According to r²SCAN, ferroelectric tin thiohypodiphosphate (remark: signs depend on the cell's orientation) has a second-order non-linear optical coefficient d33 of -18.1 pm/V, a second-order non-linear optical coefficient d11 of 7.29 pm/V, a second-order non-linear optical coefficient d12 of 7.06 pm/V, a second-order non-linear optical coefficient d31 of -6.95 pm/V, a second-order non-linear optical coefficient d32 of -5.32 pm/V and a second-order non-linear optical coefficient d13 of 4.05 pm/V.
At the r2SCAN+rVV10 level, Ag2NaS4Sb (space group I-42m) shows a hole eff. mass (ab plane) of 1.2 m_0 and a hole effective mass along c of 0.71 m_0.
According to r²SCAN, CaGeMg3N4 (space group Cm) has an average Bader volume of Ca of 12.8 Å3, an average Bader volume of Mg of 5.3 Å3, an average Bader volume of Ge of 9.6 Å3 and an average Bader volume of N of 19.2 Å3.
According to LDA, Au3SiY2 (space group R-3m) has an atomic volume of 19.0 Å^3/atom.
At the r²SCAN level, MnZn2As2 (space group R-3m) shows a shear modulus of elasticity of 29 GPa and an elastic modulus of 77 GPa.
According to r²SCAN, C2Ge3Sn (space group Cm) (under an applied pressure of 4 GPa) has a lattice parameter along the a axis of 11.84 Å, a lattice parameter b of 3.288 Å, a cell length c of 5.328 Å, a density of 6.290 g/cm3, a mean distance to the closest neighbouring atom of 1.888 Å and a min. Ge–1NN distance of 2.001 Å.
At the r2SCAN with HSE06 band edges level, C replacing N in cubic hafnium(IV) nitride (space group I-43d) (μi fixed by the host's decomposition phases) shows a defect formation energy at mid-gap of 3.83 eV.
At the HSE level, C replacing N paired with a N vacancy defect in beta-silicon nitride shows a metastable (2+/+) thermodynamic transition level above the valence band edge of 1.17 eV, a metastable (2+/+) thermodynamic transition level below the conduction band edge of 4.61 eV, a metastable (+/0) thermodynamic transition level above the valence band edge of 1.03 eV and a metastable (+/0) thermodynamic transition level below the conduction band edge of 4.74 eV.
At the GGA-PBEsol level, Au4HfY (space group P4/mmm) shows a lowest q = 0 optical phonon frequency ν_opt (minus sign if imaginary) of 62.60 1/cm, a basal-plane resistivity due to electron-phonon scattering at 300 K of 12.69 micro-ohm cm, a phonon resistivity ρph parallel to c at T = 300 K of 40.43 micro-ohm cm, an e-ph coupling constant of 0.207 and a mean free path le of conduction electrons at 300 K of 14.59 nm.
At the r2SCAN+rVV10 level, a small hole polaron in MgSe2Zn (space group Pna21) (remark: no self-trapped carrier was found) shows a polaron binding energy of 0.00 eV.
In experiments on KI (Fm-3m), the volume is 43.78 Å³/atom (diffraction). According to r2SCANh, NaCl-type potassium iodide has an atomic volume of 44.6 Å^3/atom.
In the lab, TiNi (Pm-3m) shows a Young's modulus of 83 GPa (austenite, approximate value), a Poisson's ratio of 0.33 (austenite, typical value for wire), a C11 of 180 GPa (B2) and a C12 of 150 GPa (B2). In the lab, TiNi (phase not stated) shows a shear modulus of 27 GPa (parent (austenite) phase). At the r2SCAN+D4 level, CsCl-type nitinol shows a G_iso of 34.8 GPa, an E_iso of 97.9 GPa, a Poisson coefficient ν in the isotropic approximation of 0.407, an elastic stiffness coefficient c11 of 205 GPa, an elastic stiffness coefficient c12 of 162 GPa and an elastic stiffness coefficient c13 of 162 GPa.
At the r²SCAN level, CoTi2V (space group P4/mmm) shows an average Bader volume of Ti of 11.3 Å3, an average Bader volume of V of 17.2 Å3 and an average Bader volume of Co of 18.2 Å3.
At the rev-vdW-DF2 level, MgN2Zn2 (space group P-3m1) shows a density of 5.51 g/cm3 and an E_compound − E_competing phases of 40 meV per atom.
According to r²SCAN, Cs2H5NaNbO (space group I4mm) has a formation enthalpy of -0.61 eV per atom.
At the HSE level, CaIn4MnSe8 (space group R3m) shows a calculated direct gap Eg^dir of 0.08 eV.
According to r²SCAN, AgAu5Al (space group P4/mmm) has a Fermi-level DOS including spin-orbit effects of 0.27 per eV per atom.
According to r2SCAN+SOC, Ag2PdY3 (space group P4/mmm) has an atomic volume of 23.0 Å^3/atom.
According to r²SCAN, Sc4Rh7Si6 (space group Im-3m) has a L* of 77, a CIE 1976 a* coordinate of 2, a colour coordinate b* of -1 and a CIELAB chroma C* of 2.
At the r²SCAN level, the (101) surface of Cu2CdGeTe2S2 (space group C2) shows a surface formation energy of 0.40 J/m².
According to r²SCAN, CCrMn2 (space group P21/m) has a magnitude of the Mn quadrupole coupling constant of 14.9 MHz, a highest Mn NQR frequency of 4.11 MHz, an EFG tensor eigenvalue Vzz for C of -1.28 ×10²¹ V/m² and an asymmetry parameter of the electric field gradient at C of 0.27.
At the a fit to the RPA's screening (on r2SCAN's bands) level, P (space group C2/m) shows a screening wavenumber of 1.21 Å⁻¹.
At the r2SCAN with HSE06 band edges level, F on O's site in TlCd(NO2)3 (space group R3) (site 9b at 0.0 0.77 0.29) (remark: further charges may be stable) shows an unpaired electron number in the q = +1 state of 0.00 and an unpaired electron number in the q = 0 state of 1.
At the r²SCAN level, BaSrCu2Se2F2 (space group P4mm) shows a refractive index for light polarized perpendicular to the c axis of 2.452 and an index of refraction for c-polarized light of 2.057.
According to r²SCAN, the phosphorus 2p core state in scandium thiophosphate (space group P-1) (reference: CoP, in space group 62) has a core-level binding energy referenced to the VBM of 130.89 eV, a binding energy shift ΔEB of 1.39 eV, an initial-state CLS of 0.22 eV and a final-state relaxation component of ΔBE of 1.17 eV.
According to r2SCAN+rVV10, C12H10CdN2O4 (space group I4122) has an in-plane (ab) electron effective mass of 1.8 m_0 and an electron m* (∥ c) of 4.4 m_0.
At the r2SCAN+rVV10 level, the (110) surface of LiMgAs (space group F-43m) shows a valence band maximum below the vacuum level of 4.76 eV.
According to r²SCAN, the Mössbauer hyperfine parameters of 119Sn in In2Pd8Sn (space group C2/m) has a Sn Mössbauer isomer shift with respect to CaSnO3 or SnO2 of 1.52 mm/s, a nuclear quadrupole splitting of Sn of 0.62 mm/s, an EFG tensor eigenvalue Vzz for Sn of -7.36 ×10²¹ V/m² and an asymmetry parameter of the electric field gradient at Sn of 0.35.
According to r²SCAN, CuNb2Ni9 (space group P4/mmm) has a shortest Nb–Ni bond length of 2.49 Å, a shortest Ni–Cu bond length of 2.49 Å and a closest Ni–Ni contact distance of 2.49 Å.
According to r²SCAN, Co7Hf2 (space group Fmmm) has a magnitude of the Hf spin magnetic moment with spin-orbit coupling of 0.27 μB and a net spin magnetic moment including spin–orbit interaction of 9.87 μB per formula unit.
According to r2SCAN shifted to the HSE06 gap, F8Li3Na3Zn (space group R-3m) has an ordinary refractive index at 589 nm of 1.38 and an index of refraction for c-polarized light (589 nm) of 1.37.
According to r²SCAN, Na4TcN3 (space group Cc) has an electron effective mass at 9° from c* of 7.3 m_0, an electron m* (∥ b) of 9.2 m_0 and an effective electron mass at 9° to the a direction of 14 m_0.